Task: estimate the Boltzmann equation in PET-MAD, on a structure that the potential relaxed and DFT didn't result for Cr$_3$MgNa$_4$O$_{12}$ [I$\bar{4}$, No. 82] (temperature: 300).
Answer: mean phonon thermal conductivity κ$_{ph}$ at 300 K from the Peierls-Boltzmann equation with a learned interatomic potential 0.92 W/(m·K), MLIP-BTE lattice thermal conductivity κ$_L$ in the best-conducting direction at 300 K 1.03 W/(m·K), lattice thermal conductivity along the least conductive direction at 300 K (BTE, machine-learned potential) 0.70 W/(m·K), κ$_{ph}$ anisotropy ratio (max/min, 300 K, MLFF + BTE) 1.46, direction-averaged LTC in the isotopically pure limit at 300 K (MLP-based phonon BTE) 0.92 W/(m·K) and MLIP-BTE average phonon linewidth normalized by frequency at 300 K 6.8 %

Q: What does Boltzmann equation in PET-MAD, on a structure that the potential relaxed and DFT didn't give for ThCu$_2$K$_2$S$_4$ [C2/m, No. 12] (temperature: 300)?
A: The mean phonon thermal conductivity κ$_{ph}$ at 300 K from the Peierls-Boltzmann equation with a learned interatomic potential is 1.53 W/(m·K), the MLIP-BTE lattice thermal conductivity κ$_L$ in the best-conducting direction at 300 K is 2.24 W/(m·K), the lattice thermal conductivity along the least conductive direction at 300 K (BTE, machine-learned potential) is 0.89 W/(m·K), the κ$_{ph}$ anisotropy ratio (max/min, 300 K, MLFF + BTE) is 2.51, the direction-averaged LTC in the isotopically pure limit at 300 K (MLP-based phonon BTE) is 1.53 W/(m·K) and the MLIP-BTE average phonon linewidth normalized by frequency at 300 K is 6.0 %.

Q: What does Boltzmann equation in PET-OMat, on a structure that the potential relaxed and DFT didn't give for ThSmN$_2$I [P3m1, No. 156] (temperature: 300)?
A: The mean phonon thermal conductivity κ$_{ph}$ at 300 K from the Peierls-Boltzmann equation with a learned interatomic potential is 6.78 W/(m·K), the MLIP-BTE lattice thermal conductivity κ$_L$ in the best-conducting direction at 300 K is 9.24 W/(m·K), the lattice thermal conductivity along the least conductive direction at 300 K (BTE, machine-learned potential) is 1.86 W/(m·K), the κ$_{ph}$ anisotropy ratio (max/min, 300 K, MLFF + BTE) is 4.96, the direction-averaged LTC in the isotopically pure limit at 300 K (MLP-based phonon BTE) is 6.87 W/(m·K) and the MLIP-BTE average phonon linewidth normalized by frequency at 300 K is 1.3 %.

Measurements on AlCuTe2 (I-42d) find a thermal conductivity of 5.6 W/(m K) (300 K, less the electrons' part).
Task: estimate the Boltzmann equation in PET-OMAD (on a structure that the potential relaxed and DFT didn't) result for chalcopyrite AlCuTe$_2$ (temperature: 300).
Answer: mean phonon thermal conductivity κ$_{ph}$ at 300 K from the Peierls-Boltzmann equation with a learned interatomic potential 9.30 W/(m·K), MLIP-BTE lattice thermal conductivity κ$_L$ in the best-conducting direction at 300 K 9.30 W/(m·K), lattice thermal conductivity along the least conductive direction at 300 K (BTE, machine-learned potential) 9.30 W/(m·K), κ$_{ph}$ anisotropy ratio (max/min, 300 K, MLFF + BTE) 1.00, direction-averaged LTC in the isotopically pure limit at 300 K (MLP-based phonon BTE) 9.50 W/(m·K) and MLIP-BTE average phonon linewidth normalized by frequency at 300 K 1.5 %

Q: What does Boltzmann equation in PET-MAD, on a structure that the potential relaxed and DFT didn't give for half-Heusler IrTiAs (temperature: 300)?
A: The mean phonon thermal conductivity κ$_{ph}$ at 300 K from the Peierls-Boltzmann equation with a learned interatomic potential is 20.99 W/(m·K), the MLIP-BTE lattice thermal conductivity κ$_L$ in the best-conducting direction at 300 K is 20.99 W/(m·K), the lattice thermal conductivity along the least conductive direction at 300 K (BTE, machine-learned potential) is 20.99 W/(m·K), the κ$_{ph}$ anisotropy ratio (max/min, 300 K, MLFF + BTE) is 1.00, the direction-averaged LTC in the isotopically pure limit at 300 K (MLP-based phonon BTE) is 21.22 W/(m·K) and the MLIP-BTE average phonon linewidth normalized by frequency at 300 K is 0.5 %.

Task: estimate the Boltzmann equation in PET-MAD, on a structure that the potential relaxed and DFT didn't result for In$_3$BaNaP$_3$ [R$\bar{3}$m, No. 166] (temperature: 300).
Answer: mean phonon thermal conductivity κ$_{ph}$ at 300 K from the Peierls-Boltzmann equation with a learned interatomic potential 5.18 W/(m·K), direction-averaged LTC in the isotopically pure limit at 300 K (MLP-based phonon BTE) 5.20 W/(m·K), MLIP-BTE average phonon linewidth normalized by frequency at 300 K 1.3 %, coherence (tunnelling) conductivity normalised to total κ$_L$ at 300 K (BTE, MLIP force constants) 14 %, relative weight of the four-phonon channel in the scattering of phonons that carry heat, from MLIP-based Boltzmann transport at 300 K 7 % and phonon mean-free-path at a normalised accumulated thermal conductivity of 0.5 at 300 K (Peierls–Boltzmann equation, ML interatomic potential) 42.2 nm

Q: What does Boltzmann equation in PET-MAD, on a structure that the potential relaxed and DFT didn't give for NaLaGe2N4 [I-4] (temperature: 300, grain: 20)?
A: The mean phonon thermal conductivity κ$_{ph}$ at 300 K from the Peierls-Boltzmann equation with a learned interatomic potential is 7.17 W/(m·K), the MLIP-BTE lattice thermal conductivity κ$_L$ in the best-conducting direction at 300 K is 7.97 W/(m·K), the lattice thermal conductivity along the least conductive direction at 300 K (BTE, machine-learned potential) is 5.59 W/(m·K), the κ$_{ph}$ anisotropy ratio (max/min, 300 K, MLFF + BTE) is 1.42, the direction-averaged LTC in the isotopically pure limit at 300 K (MLP-based phonon BTE) is 7.22 W/(m·K) and the MLIP-BTE average phonon linewidth normalized by frequency at 300 K is 1.7 %.

Measurements on V2O5 (Pmmn) find a thermal conductivity of 4.4 W/(m K) (298 K).
Q: What does Boltzmann equation in PET-MAD, on a structure that the potential relaxed and DFT didn't give for V$_2$O$_5$ [P4/n, No. 85] (temperature: 300)?
A: The mean phonon thermal conductivity κ$_{ph}$ at 300 K from the Peierls-Boltzmann equation with a learned interatomic potential is 3.77 W/(m·K), the MLIP-BTE lattice thermal conductivity κ$_L$ in the best-conducting direction at 300 K is 4.97 W/(m·K), the lattice thermal conductivity along the least conductive direction at 300 K (BTE, machine-learned potential) is 1.36 W/(m·K), the κ$_{ph}$ anisotropy ratio (max/min, 300 K, MLFF + BTE) is 3.66, the direction-averaged LTC in the isotopically pure limit at 300 K (MLP-based phonon BTE) is 3.77 W/(m·K) and the MLIP-BTE average phonon linewidth normalized by frequency at 300 K is 4.0 %.

Task: estimate the Boltzmann equation in PET-MAD (on a structure that the potential relaxed and DFT didn't) result for Bi$_2$TeS$_2$ [R$\bar{3}$m, No. 166] (temperature: 300).
Answer: mean phonon thermal conductivity κ$_{ph}$ at 300 K from the Peierls-Boltzmann equation with a learned interatomic potential 1.90 W/(m·K), MLIP-BTE lattice thermal conductivity κ$_L$ in the best-conducting direction at 300 K 2.60 W/(m·K), lattice thermal conductivity along the least conductive direction at 300 K (BTE, machine-learned potential) 0.60 W/(m·K), κ$_{ph}$ anisotropy ratio (max/min, 300 K, MLFF + BTE) 4.68, direction-averaged LTC in the isotopically pure limit at 300 K (MLP-based phonon BTE) 1.90 W/(m·K) and MLIP-BTE average phonon linewidth normalized by frequency at 300 K 3.9 %

Task: estimate the Boltzmann equation in PET-MAD, on a structure that the potential relaxed and DFT didn't result for CsTaB$_2$O$_6$ [R$\bar{3}$m, No. 166] (temperature: 300).
Answer: mean phonon thermal conductivity κ$_{ph}$ at 300 K from the Peierls-Boltzmann equation with a learned interatomic potential 1.85 W/(m·K), MLIP-BTE lattice thermal conductivity κ$_L$ in the best-conducting direction at 300 K 2.50 W/(m·K), lattice thermal conductivity along the least conductive direction at 300 K (BTE, machine-learned potential) 0.53 W/(m·K), κ$_{ph}$ anisotropy ratio (max/min, 300 K, MLFF + BTE) 4.76, direction-averaged LTC in the isotopically pure limit at 300 K (MLP-based phonon BTE) 1.86 W/(m·K) and MLIP-BTE average phonon linewidth normalized by frequency at 300 K 6.5 %

When ZrO2 (P21/c) is measured, the thermal conductivity is 7.1 W/(m K) (monoclinic, ceramic, 298 K).
Task: estimate the Boltzmann equation in PET-OMAD (on a structure that the potential relaxed and DFT didn't) result for monoclinic ZrO$_2$ (temperature: 300).
Answer: mean phonon thermal conductivity κ$_{ph}$ at 300 K from the Peierls-Boltzmann equation with a learned interatomic potential 9.00 W/(m·K), MLIP-BTE lattice thermal conductivity κ$_L$ in the best-conducting direction at 300 K 10.10 W/(m·K), lattice thermal conductivity along the least conductive direction at 300 K (BTE, machine-learned potential) 7.40 W/(m·K), κ$_{ph}$ anisotropy ratio (max/min, 300 K, MLFF + BTE) 1.36, direction-averaged LTC in the isotopically pure limit at 300 K (MLP-based phonon BTE) 9.10 W/(m·K) and MLIP-BTE average phonon linewidth normalized by frequency at 300 K 1.8 %

Task: estimate the Boltzmann equation in PET-MAD, on a structure that the potential relaxed and DFT didn't result for Hg$_3$AgRbO$_4$ [P$\bar{4}$2m, No. 111] (temperature: 300).
Answer: mean phonon thermal conductivity κ$_{ph}$ at 300 K from the Peierls-Boltzmann equation with a learned interatomic potential 0.57 W/(m·K), MLIP-BTE lattice thermal conductivity κ$_L$ in the best-conducting direction at 300 K 0.58 W/(m·K), lattice thermal conductivity along the least conductive direction at 300 K (BTE, machine-learned potential) 0.54 W/(m·K), κ$_{ph}$ anisotropy ratio (max/min, 300 K, MLFF + BTE) 1.07, direction-averaged LTC in the isotopically pure limit at 300 K (MLP-based phonon BTE) 0.57 W/(m·K) and MLIP-BTE average phonon linewidth normalized by frequency at 300 K 5.3 %

Task: estimate the Boltzmann equation in PET-MAD (on a structure that the potential relaxed and DFT didn't) result for KNaS [P4/nmm] (temperature: 300).
Answer: mean phonon thermal conductivity κ$_{ph}$ at 300 K from the Peierls-Boltzmann equation with a learned interatomic potential 2.50 W/(m·K), MLIP-BTE lattice thermal conductivity κ$_L$ in the best-conducting direction at 300 K 2.70 W/(m·K), lattice thermal conductivity along the least conductive direction at 300 K (BTE, machine-learned potential) 2.20 W/(m·K), κ$_{ph}$ anisotropy ratio (max/min, 300 K, MLFF + BTE) 1.23, direction-averaged LTC in the isotopically pure limit at 300 K (MLP-based phonon BTE) 2.50 W/(m·K) and MLIP-BTE average phonon linewidth normalized by frequency at 300 K 3.0 %

Q: What does Boltzmann equation in PET-MAD, on a structure that the potential relaxed and DFT didn't give for LaTlS$_4$ [P4/n, No. 85] (temperature: 300)?
A: The mean phonon thermal conductivity κ$_{ph}$ at 300 K from the Peierls-Boltzmann equation with a learned interatomic potential is 1.06 W/(m·K), the MLIP-BTE lattice thermal conductivity κ$_L$ in the best-conducting direction at 300 K is 1.26 W/(m·K), the lattice thermal conductivity along the least conductive direction at 300 K (BTE, machine-learned potential) is 0.67 W/(m·K), the κ$_{ph}$ anisotropy ratio (max/min, 300 K, MLFF + BTE) is 1.87, the direction-averaged LTC in the isotopically pure limit at 300 K (MLP-based phonon BTE) is 1.07 W/(m·K) and the MLIP-BTE average phonon linewidth normalized by frequency at 300 K is 4.0 %.

Task: estimate the Boltzmann equation in PET-MAD, on a structure that the potential relaxed and DFT didn't result for CaBe2As2 [P-3m1] (temperature: 300, grain: 50).
Answer: mean phonon thermal conductivity κ$_{ph}$ at 300 K from the Peierls-Boltzmann equation with a learned interatomic potential 22.66 W/(m·K), MLIP-BTE lattice thermal conductivity κ$_L$ in the best-conducting direction at 300 K 26.96 W/(m·K), lattice thermal conductivity along the least conductive direction at 300 K (BTE, machine-learned potential) 14.05 W/(m·K), κ$_{ph}$ anisotropy ratio (max/min, 300 K, MLFF + BTE) 1.92, direction-averaged LTC in the isotopically pure limit at 300 K (MLP-based phonon BTE) 22.97 W/(m·K) and MLIP-BTE average phonon linewidth normalized by frequency at 300 K 0.7 %

Q: What does Boltzmann equation in PET-MAD, on a structure that the potential relaxed and DFT didn't give for SrMg2As2 [P-3m1] (temperature: 300, grain: 50)?
A: The mean phonon thermal conductivity κ$_{ph}$ at 300 K from the Peierls-Boltzmann equation with a learned interatomic potential is 7.17 W/(m·K), the MLIP-BTE lattice thermal conductivity κ$_L$ in the best-conducting direction at 300 K is 7.46 W/(m·K), the lattice thermal conductivity along the least conductive direction at 300 K (BTE, machine-learned potential) is 6.59 W/(m·K), the κ$_{ph}$ anisotropy ratio (max/min, 300 K, MLFF + BTE) is 1.13, the direction-averaged LTC in the isotopically pure limit at 300 K (MLP-based phonon BTE) is 7.25 W/(m·K) and the MLIP-BTE average phonon linewidth normalized by frequency at 300 K is 1.1 %.

Task: estimate the Boltzmann equation in PET-MAD, on a structure that the potential relaxed and DFT didn't result for Cu$_2$ThP$_2$ [P$\bar{3}$m1, No. 164] (temperature: 300).
Answer: mean phonon thermal conductivity κ$_{ph}$ at 300 K from the Peierls-Boltzmann equation with a learned interatomic potential 4.70 W/(m·K), MLIP-BTE lattice thermal conductivity κ$_L$ in the best-conducting direction at 300 K 6.35 W/(m·K), lattice thermal conductivity along the least conductive direction at 300 K (BTE, machine-learned potential) 1.41 W/(m·K), κ$_{ph}$ anisotropy ratio (max/min, 300 K, MLFF + BTE) 4.50, direction-averaged LTC in the isotopically pure limit at 300 K (MLP-based phonon BTE) 4.73 W/(m·K) and MLIP-BTE average phonon linewidth normalized by frequency at 300 K 2.1 %